Simulation summary

Compound & Space group & System & measured & Method & Remark & Net magnetic moment [μB/atom] \\
\hline
tetragonal TiAgAuIn & I-4m2, No. 119 & - & - & r2SCAN & - & 0.00 \\
tetragonal CoRu$_{3}$Pd$_{4}$Si$_{4}$ & I-42m, No. 121 & - & - & HSE06 & - & 0.38 \\
orthorhombic RhVO$_{4}$ & Cmmm, No. 65 & - & - & r2SCAN & - & 0.03 \\
monoclinic KCeVS$_{4}$ & P2$_{1}$/m, No. 11 & - & - & r²SCAN+rVV10 & - & 0.29 \\
orthorhombic ThZnAsN & Pmmn, No. 59 & - & - & r2SCAN & - & 0.00 \\
1T-VSe$_{2}$ & - & at 0.5 GPa & - & r²SCAN+D3(BJ) & - & 0.36 \\
cubic Cu$_{2}$CoSn & F-43m, No. 216 & on the lattice of Au2CoSn & - & SCAN & - & 0.49 \\
orthorhombic FeCoB$_{3}$ & Cmcm, No. 63 & - & - & r2SCAN & - & 0.58 \\
orthorhombic Gd$_{3}$IrGa$_{2}$AlGe$_{2}$ & Amm2, No. 38 & - & - & r2SCAN & - & 0.00 \\
orthorhombic Sc$_{3}$P$_{2}$S & Immm, No. 71 & - & - & PBEsol & - & 0.00 \\
tetragonal AgCu$_{2}$SbTe$_{4}$ & I-42m, No. 121 & - & - & r²SCAN+rVV10 & - & 0.00 \\
monoclinic Al$_{3}$AsSe$_{3}$ & Cm, No. 8 & - & - & r2SCAN & - & 0.00 \\
monoclinic C$_{12}$H$_{8}$CuN$_{2}$O$_{4}$ & Cc, No. 9 & - & - & r²SCAN+rVV10 & - & 0.00 \\
Heusler Ni$_{2}$MnSn & Fm-3m, No. 225 & - & saturation moment per atom = 1.01 μB (L21) & BLYP & - & 1.02 \\
L12 YPd$_{3}$ & - & - & - & revPBE & - & 0.00 \\
cubic Rb$_{2}$NaVCl$_{6}$ & Fm-3m, No. 225 & - & - & r²SCAN+U+rVV10 & - & 0.20 \\
triclinic Ba$_{6}$Si & P-1, No. 2 & - & - & r2SCAN & - & 0.06 \\
MnPt2Li & Fm-3m & - & - & PBEsol & not the ground state & 1.05 \\
BaV6S8 & R-3 & - & - & r2SCAN & - & 0.00 \\
hexagonal ordered Ba$_{1.5}$Sr$_{1.5}$BiN & P6$_{3}$/mmc, No. 194 & - & - & r²SCAN+rVV10 & - & 0.00 \\
LiBaMgGaGeN4 & P2/m & - & - & r2SCAN & - & 0.00 \\
CeCuF5 & C2/c & - & - & r2SCAN & - & 0.21 \\
orthorhombic Fe$_{5}$Pt$_{6}$Al & Cmmm, No. 65 & - & - & r2SCAN & - & 1.48 \\
FeAuF6 & R-3 & -0.8% biaxial strain in the (10-10) plane & - & HSE06 & - & 0.38 \\
Zr3CoNi & C2/m & - & - & r2SCAN & - & 0.00 \\
orthorhombic Cs$_{2}$CuAu$_{2}$ & Cmce, No. 64 & - & - & r²SCAN+rVV10 & - & 0.00 \\
hexagonal YZnGe & P6$_{3}$/mmc, No. 194 & - & - & r2SCAN & - & 0.00 \\
hexagonal PuCoGa & P-62m, No. 189 & - & - & r2SCAN & - & 1.45 \\
cubic perovskite SrFeO3 & Pm-3m & - & saturation moment per atom = 0.7 μB (in a saturating field, 4 K, pulsed-field magnetization along [111]) & PBEsol & - & 0.68 \\
rhombohedral LaMn$_{4}$Se$_{8}$ & R-3m, No. 166 & - & - & r²SCAN+rVV10 & - & 1.15 \\
Zr2ZnGa3 & R-3m & - & - & r2SCAN & - & 0.08 \\
orthorhombic Sr$_{2}$PtZn$_{3}$ & Fmmm, No. 69 & - & - & r2SCAN & - & 0.00 \\